[DFT-r2SCAN] Sr3Bi9Ta7SiO36 in P1: energy above hull = 32 meV/atom, cohesive energy = 5.83 eV/atom, density = 8.81 g/cm³, formation energy with spin-orbit coupling = -2.387 eV/atom
[DFT-r2SCAN] Ca3Al2(SeO3)6 in R-3c: mean on site force constant (Ca) = 103 N/m, mean on site force constant (Al) = 283 N/m, mean on site force constant (Se) = 568 N/m, mean on site force constant (O) = 247 N/m
[r²SCAN+rVV10] W(111)/1L BiOI contact (remark: the sheet didn't stay whole): unrelaxed work of separation = 0.903 J/m², spacing = 2.54 Å, work function of the contact = 4.29 eV, change of vacuum level on adding the sheet = -0.147 eV
[DFT-HSE06] Ba2NpTaO6 in C2/m: calculated band gap = 1.61 eV
[HISS+SOC] Au2Zn2In(100) surface in P4/mbm, d_slab = 11.7 Å: calculated band gap = 0.00 eV
[r²SCAN with HSE06 band edges] Cu2Al2TeSe3 in C2, Al on the Cu site, in the growth regime where the defect forms most readily (remark: further charges may be stable): formation energy with Fermi level in mid gap = 1.77 eV
[r²SCAN+U] MgFe2Mo2O8Cl2 in C2/m: mean spins with what they induce (Fe) = 4 μB
[PET-OMat-S (machine-learned potential)] Hf2ZrN in C2: transverse speed of sound in a polycrystal = 2.581 km/s, elastic Debye temperature = 328.4 K
[DFT-PBEsol] hexagonal Mn3Ge, (11-20)-plane biaxial strain: +1.2%: density of states within about 0.2 eV of the Fermi level = 1.251 states/eV per atom, spin polarisation near the Fermi level = 47.23 %, largest spin moment on one atom = 1.520 μB, energy relative to the unstrained cell = 3.220 meV/atom, mean in-plane stress, positive in tension = 4.023 GPa [experiment: unstrained Mn3Ge (hexagonal, P63/mmc): ordered moment = 2 μB (for Mn, neutron diffraction)]
[r²SCAN+U] Ba3Fe2TiO9 in P6_3mc: electron density of states mass = 4.9 m_e, effective density of conduction states at 300 K = 2.7e+20 per cm³, distance to the next conduction band of its spin = 0.50 eV, hole mass = 3.9 m_e, hole density of states mass = 3.4 m_e, effective density of valence states at 300 K = 1.6e+20 per cm³
[DFT-r2SCAN] ScZn2Ge in P4/mmm: shear modulus = 63 GPa, Young's modulus = 153 GPa
[DFT-r2SCAN] BaCu2O2 in I4_1/amd, uniaxial strain ∥ [001]: +1%: volume = 16.5 Å³ per atom [experiment: unstrained BaCu2O2 (I41/amd): volume = 16.48 Å³/atom (diffraction)]
[HSEsol] CuMg2AlTe4 in I-4: calculated least direct gap = 2.55 eV, density = 4.52 g/cm³, energy above competing phases = 16 meV/atom
[DFT-r2SCAN] RbBaPuO4 in I4mm: energy of formation = -2.85 eV per atom
[DFT-r2SCAN] YSe on ZnO(000-1): interface energy = -3.65 J/m²
[r²SCAN+rVV10] Ca3ScTe4 in Cmmm: elastic constant (C44) = 22.0 GPa, elastic constant (C55) = 50.4 GPa, elastic constant (C66) = 22.3 GPa
[r²SCAN+rVV10] cubic TiW(111) [bcc (111)]/trigonal CaZn2P2(0001) interface (remark: this method failed a lab check: work of separation): work of separation = 2.90 J/m²
[DFT-r2SCAN] Y2Sc2Ge2C in I4/mmm: bulk modulus = 92 GPa
[r²SCAN+rVV10] Tl2U2SnSe6 in C2/m: states at the Fermi level = 0.20 per eV per atom
[DFT-HSE06] ZnTiMo(PO4)3 in R3c: calculated band gap = 1.51 eV
[DFT-r2SCAN] Rb2BaPuF8 in I-4m2: hole mass (along c) = 20 m_e
[DFT-r2SCAN] TiNi4Pt3 in I4/mmm: field gradient Vzz (Ti) = 1.11 ×10²¹ V/m², field gradient's asymmetry (Ti) = 0.00, quadrupole coupling size (Ti) = 6.62 MHz, highest NQR line (Ti) = 1.42 MHz, field gradient Vzz (Ni) = 1.47 ×10²¹ V/m², field gradient's asymmetry (Ni) = 0.66
[PET-OMAD-S (machine-learned potential)] In3Al2P4As in Imm2: volume = 23.8 Å³ per atom
[r²SCAN+rVV10] C9H9NO3S in P-1: electrons per atom (filled shells, N 2p) = 3.4, band centre from the valence band top (filled shells, N 2p) = -4.83 eV, electrons per atom (filled shells, S 3p) = 1.5, band centre from the valence band top (filled shells, S 3p) = -7.30 eV
[r²SCAN+U] RbGdMnO3 in Cmcm: nearest neighbours (Mn–O) = 1.95 Å, nearest neighbours (Gd–O) = 2.33 Å, nearest neighbours (Rb–O) = 3.00 Å
[r²SCAN+rVV10] CaAg2SiSe4 in I222: bulk modulus = 44 GPa
[DFT-r2SCAN] RbScO2 in R-3m, T = 300 K: lattice thermal conductivity (a) = 9.9 W/(m K), lattice thermal conductivity (b) = 9.9 W/(m K), lattice thermal conductivity (c) = 6.1 W/(m K)
[DFT-r2SCAN] MnFe2Ir in P4/mmm: bulk modulus = 183 GPa
[r²SCAN with HSE06 band edges] CsBF4 in Pnma, Si substituting for B: transition level above valence band (+1/0) = 6.85 eV, transition level below conduction band (+1/0) = 3.19 eV, transition level above valence band (0/-1) = 7.62 eV, transition level below conduction band (0/-1) = 2.42 eV
[DFT-PBEsol] Pd6Se in R-3m, uniaxially strained by +2% along [1-100], zero transverse strain (remark: doubtful: the average over energy may be far from the value at the Fermi level itself, and can even change the other way): density of states within about 0.2 eV of the Fermi level = 0.800 states/eV per atom
[DFT-HSE06] Re3As7 in Im-3m, Sb substituting for As (next to 1 As and 3 Re), on 1 of 28 sublattice sites (remark: doubtful: it includes the strain energy of another functional's geometry): substitution energy = 0.57 eV
[evGW0@PBEsol] ferroelectric LiNbO3, Cu substituting for Li, 12.5% Cu doping: calculated widest gap near the Fermi level = 3.582 eV, calculated gap between filled and empty levels = 3.582 eV [experiment: undoped LiNbO3 (R3c): optical gap = 3.8 eV (optical absorption)]